DFT results

formula	symmetry	functional	r2SCAN gap without the coupling [eV]	expt.
ordered InSb0.5P0.5	P-4m2, no. 115	r²SCAN	0.12	-
K4BrCl3	Cmmm	r²SCAN	5.50	-
Cs2RbHg2F7	I4/mmm, no. 139	r²SCAN	1.87	-
FrTaF6	R-3	r²SCAN	7.15	-
RbC10	Im-3, no. 204	r²SCAN	0.71	-
AsTeAt	P3m1	r²SCAN	0.98	-
titanium dioxide-II	Pbcn, no. 60	r²SCAN	3.05	TiO2 (Pbcn): band gap = 3.18 eV (powder, nanostructure, valence-loss EELS and UV-VIS diffuse reflectance)
C18H18FNO	P-1, no. 2	r²SCAN	3.28	-